BLYP gives face-centered cubic Ni (+1.5% [111] uniaxial strain) a density of states within about 0.2 eV of the Fermi level of 1.691 states/eV per atom, a mean Fermi velocity of 2.759 10⁵ m/s, a spin polarisation near the Fermi level of -80.45 % and a largest spin moment on one atom of 0.624 μB. When unstrained Ni (Fm-3m) is measured, the ordered moment is 0.62 μB (for Ni, neutron scattering).

r²SCAN predicts that La<sub>2</sub>Mn<sub>2</sub>O<sub>3</sub>Se<sub>2</sub> (I4/mmm) has a vibrational free energy (50 K) of 38 meV/atom, a vibrational free energy (100 K) of 35 meV/atom, a vibrational free energy (200 K) of 17 meV/atom, a vibrational free energy (298 K) of -11 meV/atom, a vibrational free energy (600 K) of -137 meV/atom and a vibrational free energy (1000 K) of -362 meV/atom.

LAK gives CaTiSiO<sub>5</sub> (C2/c) a formation energy of -3.3 eV per atom. In the lab, CaTiSiO5 (sphene) shows a formation enthalpy of -2603 kJ/mol (298.15 K).

r²SCAN gives TiSi(001)/Si(111) interface with As substituted for Si (at a coverage of 0.49 × 10¹⁴ atoms cm⁻²) (remark: an idealized interface; this method failed its lab check) a shift of the electron barrier (doped less clean) of -0.03 eV.

r²SCAN gives Mo<sub>12</sub>PtGe<sub>3</sub> (Pmmm) a permittivity at 633 nm (ε1) of -0.34 and a permittivity at 633 nm (ε2) of 38.

HSE06 + SOC gives Al0.4375Ga0.5625As/Hg0.4375Zn0.5625S0.5625Se0.4375 on In0.6875Al0.3125P(110) a hole barrier from the first layer into the second of 0.663 eV, a calculated first layer's gap of 1.59 eV and a calculated second layer's gap of 1.34 eV.

r²SCAN predicts that YSc<sub>3</sub>Rh (Pmmn) has an interband ε2 (0.5 eV) of 42, an interband ε2 (0.75 eV) of 34, an interband ε2 (1 eV) of 28, an interband ε2 (1.25 eV) of 23, an interband ε2 (1.5 eV) of 22 and an interband ε2 (2 eV) of 17.

r²SCAN predicts that the (001) t-Na<sub>3</sub>SbS<sub>4</sub> surface (10.8 Å thick) has a calculated smallest direct gap of 2.591 eV.

r²SCAN+U gives FeO (C2/c) (at a temperature of 600 K) a frequency below which heat is carried in 100 nm grains (50%) of 118 cm-1 and a frequency below which heat is carried in 100 nm grains (90%) of 265 cm-1.

r²SCAN predicts that Ti<sub>2</sub>Ta<sub>2</sub>C<sub>3</sub> (R-3m) has a formation energy of -0.9 eV per atom.

GGA-PBEsol predicts that Al<sub>2</sub>Te<sub>3</sub> (I4<sub>1</sub>md) has a lowest optical phonon at the zone centre (negative if imaginary) of 29.93 cm⁻¹, a mean lattice thermal conductivity at 300 K of 0.858 W/(m K), a lattice thermal conductivity across the c axis at 300 K of 0.904 W/(m K), a lattice thermal conductivity along the c axis at 300 K of 0.765 W/(m K) and a mean lattice thermal conductivity at 300 K with a single isotope of each element of 0.868 W/(m K).

r²SCAN predicts that TaCuAu (P-6m2) has a plasma frequency of 4.91 eV, a rms Fermi velocity of 6.80 ×10⁵ m/s, a resistivity times mean free path of 15.0 ×10⁻¹⁶ Ω m², a lowest plasma frequency of 3.08 eV, a highest plasma frequency of 7.30 eV and a resistivity times mean free path along best axis of 7.71 ×10⁻¹⁶ Ω m².

HSE predicts that Mg on Zr's site next to Y on Zr's site in monoclinic ZrO2 (P21/c) (remark: shallow levels aren't counted) has a lowest stable charge of -3 e.

r²SCAN+rVV10 gives AuAsSe (Cm) (at 300 K) a median speed (heat carriers along the worst direction) of 0.74 km/s and a median lifetime (heat carriers along the worst direction) of 26 ps.

MACE-MPA-0 (machine-learned potential) predicts that Nb<sub>3</sub>SnGe<sub>5</sub> (C2) has a shear modulus (Hill average) of 95.95 GPa, a Young's modulus (Hill average) of 244.2 GPa, a Poisson's ratio (Hill average) of 0.273, a longitudinal speed of sound in a polycrystal of 6.102 km/s, a transverse speed of sound in a polycrystal of 3.412 km/s and an elastic Debye temperature of 439.5 K.

r²SCAN+rVV10 with HSE06 band edges gives Rh(111) on top of AlF<sub>3</sub>(01−12) an electron barrier of 2.25 eV.

HSE gives the complex formed by S substituting for O and Hf substituting for Si (S<sub>O</sub>–Hf<sub>Si</sub>) in α-quartz SiO<sub>2</sub> a metastable transition level above valence band (0/-1) of 7.24 eV and a metastable transition level below conduction band (0/-1) of 0.54 eV.

r²SCAN+U+rVV10 gives TlMnH<sub>2</sub>Cl<sub>8</sub> (C2/m) a calculated band gap of 1.1 eV.

r²SCAN+U gives the V 2p3/2 core level of K2BaMnV2O8 (P-3m1) a binding energy from the valence band top of 517.51 eV.

r²SCAN with HSE06 band edges predicts that Si in an interstitial position (Si<sub>i</sub>) in bixbyite Sc<sub>2</sub>O<sub>3</sub> has an emission width at 300 K (hole capture at charge 0) of 0.63 eV.

r²SCAN gives Li<sub>2</sub>B<sub>6</sub>O<sub>9</sub>F<sub>2</sub> (Cc) a density of 2.22 g/cm³, an energy above competing phases of -2 meV/atom and a cohesive energy of 6.24 eV/atom.

r²SCAN+rVV10 shifted to the HSE06 gap gives C<sub>11</sub>H<sub>9</sub>FN<sub>2</sub>O<sub>5</sub> (P-1) an onset of direct absorption at 1 per μm of 4.11 eV, a calculated onset above band gap of 0.01 eV, an onset of direct absorption at 10 per μm of 4.11 eV, a direct absorption at 589 nm of 0.00 per μm and an efficiency of an ideal solar cell 0.5 μm thick by direct absorption of 0.0 %.

HSE06 + SOC predicts that holes in Sr<sub>3</sub>YRhO<sub>6</sub> (R-3c) (remark: The holes are so heavy that they may hop rather than move in bands, which the calculation assumes) has a Seebeck coefficient at 600 K (doping 1e+18 per cm³) of 802 μV/K, a Seebeck coefficient at 600 K (doping 1e+19 per cm³) of 603 μV/K, a Seebeck coefficient at 600 K (doping 1e+20 per cm³) of 405 μV/K and a Seebeck coefficient at 600 K (doping 1e+21 per cm³) of 207 μV/K.

r²SCAN+rVV10 gives luzonite-type InGa<sub>3</sub>As<sub>4</sub> a volume of 24 Å³ per atom.